| formula | symmetry | observed | theory | remark | result |
|---|---|---|---|---|---|
| Na3CoO4 | I-42m | - | r2SCAN | - | maximum local magnetic moment 2.26 Bohr magnetons; magnetisation μ0M 0.00 T; magnetic energy difference ΔE = E_other − EFM (lowest-energy other order) -32.2 meV per magnetic atom |
| Gd₆O₇NF | Cm | - | r2SCAN | - | maximum local magnetic moment 6.86 Bohr magnetons; magnetisation μ0M 0.00 T; magnetic energy difference ΔE = E_other − EFM (lowest-energy other order) -4 meV per magnetic atom |
| Ruddlesden-Popper Cr₂Sr₃O₇ | - | - | r2SCAN+U+rVV10 | - | maximum local magnetic moment 1.64 Bohr magnetons; magnetisation μ0M 0.00 T; magnetic energy difference ΔE = E_other − EFM (lowest-energy other order) -64 meV per magnetic atom |
| MnSeO4 | Pnma | ordered moment = 4.95 μB (β, ZnSO4 type, for Mn, 5 K, neutron diffraction) | r2SCAN+U+rVV10 | - | maximum local magnetic moment 4.18 Bohr magnetons; magnetisation μ0M 0.00 T; magnetic energy difference ΔE = E_other − EFM (lowest-energy other order) -12 meV per magnetic atom |
| Ga₈Ir₃Np₃ | Imm2 | - | r2SCAN | - | maximum local magnetic moment 3.61 Bohr magnetons; magnetisation μ0M 0.00 T; magnitude of the spin polarisation P at the Fermi energy 0.0 % |
| Rb2NbF6 | P-3m1 | - | PBE | - | maximum local magnetic moment 0.48 Bohr magnetons; magnetisation μ0M 0.00 T; magnetic energy difference ΔE = E_other − EFM (lowest-energy other order) -1 meV per magnetic atom |
| UThCP | P4/nmm | - | r2SCAN | - | maximum local magnetic moment 1.77 Bohr magnetons; magnetisation μ0M 0.00 T; magnitude of the spin polarisation P at the Fermi energy 0.0 %; magnetic energy difference ΔE = E_other − EFM (lowest-energy other order) -7 meV per magnetic atom |
| Cu₇Cs₈Br₁₆ | Immm | - | r2SCAN | - | maximum local magnetic moment 0.41 Bohr magnetons; magnetisation μ0M 0.00 T; magnetic energy difference ΔE = E_other − EFM (lowest-energy other order) -6 meV per magnetic atom |
| Sr₂CmTaO₆ | Pc | - | r2SCAN | the magnetic order is undecided | maximum local magnetic moment 6.32 Bohr magnetons; magnetisation μ0M 0.55 T; magnetic energy difference ΔE = E_other − EFM (lowest-energy other order) 0.0 meV per magnetic atom |
| BaCu2O3 | I41/amd | - | r2SCAN+rVV10 | - | maximum local magnetic moment 0.48 Bohr magnetons; magnetisation μ0M 0.00 T; magnetic energy difference ΔE = E_other − EFM (lowest-energy other order) -80 meV per magnetic atom |
| Os₂CoV₃Ta₂ | Pm | - | r2SCAN | - | maximum local magnetic moment 1.27 Bohr magnetons; magnetisation μ0M 0.00 T; magnitude of the spin polarisation P at the Fermi energy 0.0 %; magnetic energy difference ΔE = E_other − EFM (lowest-energy other order) -17 meV per magnetic atom |
| Ir₄Sc₉Ge | P6₃/mmc | - | r2SCAN | the magnetic order is undecided | maximum local magnetic moment 0.15 Bohr magnetons; magnetisation μ0M 0.07 T; magnitude of the spin polarisation P at the Fermi energy 6 % |
| MoGdO₄ | P2/c | - | PBE | - | maximum local magnetic moment 6.76 Bohr magnetons; magnetisation μ0M 0.92 T; magnitude of the spin polarisation P at the Fermi energy 100 % |
| CoAgCs₂Br₆ | I4/mmm | - | r2SCAN+rVV10 | - | maximum local magnetic moment 2.20 Bohr magnetons; magnitude of the spin polarisation P at the Fermi energy 100 % |
| KCo2O4 | P21/m | - | r2SCAN+rVV10 | the magnetic order is undecided | maximum local magnetic moment 0.41 Bohr magnetons; magnetisation μ0M 0.14 T; magnetic energy difference ΔE = E_other − EFM (lowest-energy other order) 0.0 meV per magnetic atom |
| Pd₂Mn₂Rb₃F₁₂ | Pmm2 | - | r2SCAN+U | - | maximum local magnetic moment 4.18 Bohr magnetons |
| TlFeS2 | C2/m | ordered moment = 1.85 μB (powder, for Fe, neutron diffraction) | r2SCAN | - | maximum local magnetic moment 3.18 Bohr magnetons; magnetisation μ0M 0.00 T; magnetic energy difference ΔE = E_other − EFM (lowest-energy other order) -567 meV per magnetic atom |
| Al₃Fe₂Mn₄Li₃ | P3̄m1 | - | r2SCAN | - | maximum local magnetic moment 3.66 Bohr magnetons; magnetisation μ0M 0.00 T; magnitude of the spin polarisation P at the Fermi energy 0.0 %; magnetic energy difference ΔE = E_other − EFM (lowest-energy other order) -6 meV per magnetic atom |
| monoclinic lanthanum cobalt manganite | - | saturation moment per atom = 0.568 μB (powder, 5 K, vibrating-sample magnetometry at 5 T) | r2SCAN+U | - | maximum local magnetic moment 2.76 Bohr magnetons; magnetisation μ0M 0.59 T; magnetic energy difference ΔE = E_other − EFM (lowest-energy other order) 25 meV per magnetic atom |
| rutile-type iron(II) fluoride | - | ordered moment = 4.05 μB (for Fe, at a low temperature); FeF2 (amorphous): saturation moment per atom = 1.3 μB (film, approximate; saturated at high field, below 21 K, magnetization) | r2SCAN+U | - | maximum local magnetic moment 3.45 Bohr magnetons; magnetisation μ0M 0.00 T; magnetic energy difference ΔE = E_other − EFM (lowest-energy other order) -19.3 meV per magnetic atom |
| NaPbNbTcO6 | Cm | - | r2SCAN | - | maximum local magnetic moment 1.57 Bohr magnetons; magnetisation μ0M 0.00 T; magnetic energy difference ΔE = E_other − EFM (lowest-energy other order) -115 meV per magnetic atom |
| Co₂O₄H | P2/m | - | r2SCAN | - | maximum local magnetic moment 0.34 Bohr magnetons; magnetisation μ0M 0.22 T; magnetic energy difference ΔE = E_other − EFM (lowest-energy other order) 7 meV per magnetic atom |
| PdRb₂Br₅ | P4/mmm | - | HSEsol | - | maximum local magnetic moment 0.35 Bohr magnetons; magnetisation μ0M 0.00 T |
| Al₂VO₆H₃ | Pnma | - | r2SCAN+U+rVV10 | the magnetic order is undecided | maximum local magnetic moment 1.51 Bohr magnetons; magnetisation μ0M 0.00 T; magnetic energy difference ΔE = E_other − EFM (lowest-energy other order) -1 meV per magnetic atom |
| nickel sesquioxide | R3̄c | - | r2SCAN | - | maximum local magnetic moment 0.94 Bohr magnetons; magnetisation μ0M 0.52 T; magnitude of the spin polarisation P at the Fermi energy 100 %; magnetic energy difference ΔE = E_other − EFM (lowest-energy other order) 8.2 meV per magnetic atom |
| VCsCl₂F | C2/m | - | r2SCAN+rVV10 | - | maximum local magnetic moment 2.13 Bohr magnetons; magnetisation μ0M 0.00 T; magnetic energy difference ΔE = E_other − EFM (lowest-energy other order) -142 meV per magnetic atom |
| FeCuCl₄ | Cmcm | - | r2SCAN+rVV10 | - | maximum local magnetic moment 3.79 Bohr magnetons; magnetisation μ0M 0.00 T; magnetic energy difference ΔE = E_other − EFM (lowest-energy other order) -26 meV per magnetic atom |
| MgAgCs₂F₆ | P4/mmm | - | r2SCAN | - | maximum local magnetic moment 0.30 Bohr magnetons; magnetisation μ0M 0.00 T; magnetic energy difference ΔE = E_other − EFM (lowest-energy other order) -20 meV per magnetic atom |
| Ni₂FeCr | I4/mmm | - | r2SCAN | - | maximum local magnetic moment 2.94 Bohr magnetons; magnetisation μ0M 0.00 T; magnitude of the spin polarisation P at the Fermi energy 0.0 %; magnetic energy difference ΔE = E_other − EFM (lowest-energy other order) -363 meV per magnetic atom |
| ZrFeNi4 | F-43m | - | r2SCAN | - | maximum local magnetic moment 3.25 Bohr magnetons; magnetisation μ0M 0.65 T; magnitude of the spin polarisation P at the Fermi energy 32 %; magnetic energy difference ΔE = E_other − EFM (lowest-energy other order) 134.7 meV per magnetic atom |
| O'3-sodium nickel oxide | C2/m | ordered moment = 1 μB (monoclinic Jahn-Teller distorted layered structure, powder, for Ni, neutron diffraction) | r2SCAN+U | the magnetic order is undecided | maximum local magnetic moment 0.97 Bohr magnetons; magnetisation μ0M 0.00 T; magnitude of the spin polarisation P at the Fermi energy 0.0 %; magnetic energy difference ΔE = E_other − EFM (lowest-energy other order) -1 meV per magnetic atom |
| MnCoSi4 | P4/mmm | - | r2SCAN | - | maximum local magnetic moment 0.72 Bohr magnetons; magnetisation μ0M 0.03 T; magnitude of the spin polarisation P at the Fermi energy 30 %; magnetic energy difference ΔE = E_other − EFM (lowest-energy other order) -6 meV per magnetic atom |